{"formula": "tetragonal Pd2IrMg3", "sg": "P4/mmm", "xc": "r²SCAN", "stiffness coefficient c11 [GPa]": 156, "stiffness coefficient c12 [GPa]": 113, "stiffness coefficient c13 [GPa]": 90.1, "stiffness coefficient c33 [GPa]": 182, "stiffness coefficient c44 [GPa]": 70.8, "stiffness coefficient c66 [GPa]": 79.2}
{"formula": "cubic Rb2SiH6", "sg": "Fm-3m", "xc": "mTASK", "harmonic average of the effective mass of holes over crystal directions [m0]": 2.605}
{"formula": "FrLaS2", "sg": "P63/mmc", "xc": "HSE", "calculated electronic band gap [eV]": 3.38}
{"formula": "hexagonal Ca5As3H", "sg": "P6_3/mcm", "xc": "r²SCAN", "magnitude of the H quadrupole coupling constant [MHz]": 0.0038, "highest H NQR frequency [MHz]": 0.0028}
{"formula": "orthorhombic Dy2CN3Cl", "sg": "Cmmm", "xc": "r²SCAN+rVV10", "remark": "4f moments left out", "net magnetic moment μ [Bohr magnetons per atom]": 0.00}
{"formula": "monoclinic TiAsO4F", "sg": "C2/c", "case": "T/K = 300", "xc": "r²SCAN", "third-order force as a percentage of the second-order force for classical thermal displacements": 15, "percentage share of four-phonon interactions in the scattering of heat-conducting phonons": 12, "Wigner coherence term as a percentage of total κ_L": 10}
{"formula": "orthorhombic Si2ON2", "sg": "Cmc2_1", "case": "interstitial fluorine atom", "xc": "the study of a defect (r²SCAN, against HSE06's band edges)", "defect formation energy (DFE) with E_F at the center of the band gap, under defect-favoring growth conditions [eV]": 1.83, "formation energy of the interstitial with the Fermi level at midgap, referenced to the pure element [eV]": -2.00}
{"formula": "Be(H2PO2)2", "sg": "P41212", "xc": "r²SCAN+rVV10", "first-order pressure coefficient of the electronic gap [meV/GPa]": -84.7, "calculated V(dE_g/dV) [eV]": 1.88, "calculated change in the smallest direct energy gap per unit volumetric strain [eV]": 1.88, "modulus of hydrostatic compression [GPa]": 22.3}
{"formula": "monoclinic Al2ZnBr8", "sg": "C2/m", "xc": "r²SCAN+rVV10", "volume [A^3/atom]": 30.1}
{"formula": "hexagonal MgSe", "sg": "P6_3/mmc", "xc": "r²SCAN+rVV10", "compression modulus [GPa]": 55, "lab value": "MgSe (Fm-3m): bulk modulus = 62.8 GPa (powder, energy-dispersive X-ray diffraction under pressure)"}
{"formula": "trigonal Al2GaP2As", "sg": "P3m1", "case": "(0001) in-plane biaxial strain of +0.75%", "xc": "CHGNet 0.3.0 (machine-learned potential)", "volume [A^3/atom]": 21.7}
{"formula": "Pt3Pd", "sg": "Cmmm", "xc": "HISS+SOC", "average DOS within approximately ±0.2 eV of the Fermi level [states/eV per atom]": 1.060, "mean Fermi velocity ⟨v_F⟩ [10⁵ m/s]": 4.007}
{"formula": "monoclinic Pt4Ni3V2", "sg": "C2/m", "xc": "r²SCAN", "energy width ΔE of the hyperbolic window [eV]": 0.00, "avg. Im ε_inter for λ from 800 to 2500 nm": 58}
{"formula": "rhombohedral Zn15Pd2La2", "sg": "R-3m", "xc": "r²SCAN", "⟨V_Bader⟩(La) [Å3]": 22.1, "⟨V_Bader⟩(Pd) [Å3]": 18.6, "⟨V_Bader⟩(Zn) [Å3]": 15.3}
{"formula": "Cr3C(010)/Se(10-10)", "xc": "r²SCAN+rVV10", "remark": "this method failed a lab check: work of separation", "work of separation (WoS) [J/m^2]": 4.54}
{"formula": "tetragonal Cu3IrY2Ge4", "sg": "P-4m2", "xc": "r²SCAN", "modulus of rigidity [GPa]": 36.3, "Young modulus [GPa]": 98.9, "Poisson ratio": 0.36, "mass per unit volume [g/cm³]": 8.32, "modulus of hydrostatic compression [GPa]": 120, "A^U": 0.06}
{"formula": "V3Mn2Ru", "sg": "P4/mmm", "xc": "r²SCAN", "remark": "metallic, and in good metals electrons carry most of the heat", "K/μ": 1.25, "longitudinal wave velocity [km/s]": 5.68, "transverse acoustic velocity [km/s]": 3.53, "mean sound velocity v_m [km/s]": 3.89, "Debye temperature (Θ_D) [K]": 488, "κ_L,min [W/(m K)]": 1.3}
{"formula": "Sr2PtCuP2", "sg": "P-6m2", "xc": "r²SCAN", "unscreened Drude plasma frequency ħω_p [eV]": 3.73, "lowest principal unscreened plasma frequency [eV]": 0.44, "lowest plasmon frequency [eV]": 14.08, "solar absorptance at zero transmittance [%]": 58, "luminous transmittance T_lum for a 10 nm thin film [%]": 49, "energy width ΔE of the hyperbolic window [eV]": 0.59}
{"formula": "orthorhombic Mo6WV5", "sg": "Immm", "xc": "r²SCAN", "real part of the dielectric function at 633 nm": -1.3, "ε″(633 nm)": 27}
{"formula": "monoclinic V2Ag2O7", "sg": "C2/m", "xc": "r²SCAN", "formation energy per atom [eV atom⁻¹]": -1.60}
{"formula": "trigonal Ag3FeC6N6", "sg": "P-31m", "xc": "HSE", "largest absolute integrated magnetization in any Fe atomic sphere [μ_B]": 0.90}
{"formula": "tetragonal Ru5V4Nb", "sg": "P4/mmm", "xc": "r²SCAN", "formation energy per atom [eV atom⁻¹]": -0.32}
{"formula": "Cd4Te3Se", "sg": "R3m", "case": "electrons", "xc": "HSE06+SOC", "thermoelectric power (TEP) at 600 K with doping of 1e+18 per cubic centimetre [μV/K]": -307, "thermoelectric power (TEP) at 600 K with doping of 1e+19 per cubic centimetre [μV/K]": -135, "thermoelectric power (TEP) at 600 K with doping of 1e+20 per cubic centimetre [μV/K]": -43}
{"formula": "orthorhombic Li2GeO3", "sg": "Cmc2_1", "xc": "PBE0", "formation energy per atom [eV atom⁻¹]": -2.04}
{"formula": "ScNiSb", "sg": "P63/mmc", "xc": "r²SCAN", "color coordinate L*": 73, "a*": 0.00, "b* value": 5, "C*_ab": 5}
{"formula": "Sm2NiGa9Ge2", "sg": "P4/nmm", "xc": "r²SCAN", "d_NN(Ni–Ga) [Å]": 2.46, "d_NN(Ga–Ge) [Å]": 2.47, "shortest Ga–Ga bond length [Å]": 2.50, "d_NN(Sm–Ge) [Å]": 2.98}
{"formula": "film of TiGe2(010) on BaSnF6(11-20)", "xc": "r²SCAN+rVV10 with HSE06 band edges", "remark": "this method failed a lab check: a barrier's change between two metals on one substrate", "n-type Schottky barrier [eV]": 0.37, "p-type Schottky barrier [eV]": 7.38}
{"formula": "monoclinic NbAlInTe5", "sg": "P2", "xc": "r²SCAN+rVV10", "remark": "the magnetic order is undecided", "largest local moment [μ_B]": 0.70, "magnetization [T]": 0.04, "energy of the lowest non-ferromagnetic order relative to the ferromagnetic state [meV per magnetic atom]": 0.0}
{"formula": "trigonal Al3CoNi2", "sg": "P3m1", "xc": "mBEEF", "volume [A^3/atom]": 12.6}
{"formula": "cubic PtNi4W", "sg": "F-43m", "xc": "r²SCAN", "abs(m_spin) on Ni (SOC) [μ_B]": 0.35, "net spin moment μ_S from a spin-orbit calculation [μB per formula unit]": 1.26}
{"formula": "olivine-type Ca2SiS4", "case": "hole carriers", "xc": "HSE06+SOC", "thermoelectric power (TEP) at 600 K with doping of 1e+18 per cubic centimetre [μV/K]": 679, "thermoelectric power (TEP) at 600 K with doping of 1e+19 per cubic centimetre [μV/K]": 481, "thermoelectric power (TEP) at 600 K with doping of 1e+20 per cubic centimetre [μV/K]": 284, "thermoelectric power (TEP) at 600 K with doping of 1e+21 per cubic centimetre [μV/K]": 107}
{"formula": "trigonal CV2", "sg": "P-3m1", "case": "ε_[0001] = +2.4%, uniaxial", "xc": "r²SCAN", "cell parameter a [Å]": 2.866, "c [Å]": 4.610, "mass per unit volume [g/cm³]": 5.769, "average nearest-neighbor distance ⟨d_NN⟩ [Å]": 2.022, "minimum first-shell distance around C [Å]": 2.022, "longest C–neighbour distance in the first coordination sphere [Å]": 2.022, "lab value": "unstrained CV2 (Mo2C type, P-3m1): a = 2.9, c = 4.587 Å, density = 5.75 g/cm³ (x-ray)"}